Simulation summary

According to r2SCANh, monoclinic Li2In2SiTe6 (Cc) has a calculated minimum direct band gap of 1.61 eV, a calculated E_gap with SO coupling of 1.47 eV, a crystal density of 4.76 g/cm^3 and a formation energy with respect to competing phases of 8 meV atom⁻¹. According to SevenNet-0 (machine-learned potential), tetragonal Ge3Si (P-4m2) has an E_f of 0.0 eV per atom. At the DFT (r2SCAN) level, trigonal Mg13Pb6 (P-3m1) shows a crystal density of 5.20 g/cm^3, an E_coh of 2.17 eV per atom and a density of states at the Fermi energy of 0.16 per eV per atom. According to r2SCAN+rVV10, rhombohedral InBiPo3 (R3m) has a calculated energy band gap of 0.0 eV. At the DFT (LDA) level, a sheet of MoSeTe (P-3m1) (3 layers) shows a cleavage energy E_cl of 0.2 J m⁻². In the lab, ZrNiSn (F-43m) shows a volume of 19.04 Å³/atom (diffraction). According to DFT (LDA), half-Heusler ZrNiSn has a mean atomic volume of 18 Å3/atom. According to DFT (LDA), ceria (CeO2) (Fm-3m) (remark: doubtful) has an electron band mass of 3.19 m₀. According to r2SCAN+D3(BJ)-ATM, trigonal HfTiS4 (P-3m1) has a mean atomic volume of 21 Å3/atom. According to DFT (r2SCAN), zinc-blende BP (F-43m) (+1.5% biaxial strain in the (110) plane, other dimensions held) has a directional harmonic mean hole mass ⟨1/m_h*⟩⁻¹ of 0.267 m₀, a ΔE vs. the undeformed cell of 7.114 meV atom⁻¹ and an avg. in-plane stress (+ = tension) of 6.512 GPa. According to r2SCAN+U+rVV10, tetragonal RbYCo2O5 (P4/mmm) has a calculated energy band gap of 0.7 eV. According to r2SCAN+D4, orthorhombic P2OSF4 (Cmc21) has an E_f of -2.1 eV per atom. At the DFT-PBEsol level, CsCl-type CsBr (Pm-3m) shows a mean atomic volume of 38 Å3/atom. In the lab, TiFe (Pm-3m) shows a density of 6.5 g/cm³ (CsCl type). According to DFT (r2SCAN), cubic TiFe (Pm-3m) has a crystal density of 6.79 g/cm^3, a formation energy with respect to competing phases of -49 meV atom⁻¹, an E_coh of 4.90 eV per atom and a density of states at the Fermi energy of 0.19 per eV per atom. At the DFT (r2SCAN) level, tetragonal CoB (I41/amd) shows a bulk elastic modulus of 309 GPa. According to DFT-PBE, orthorhombic Cs2Au2Hg (Ibam) has an E_f of -0.3 eV per atom. According to DFT (r2SCAN), monoclinic TlSbSe2 (P21/c) has a G-modulus of 10 GPa and an elastic modulus (E) of 25 GPa.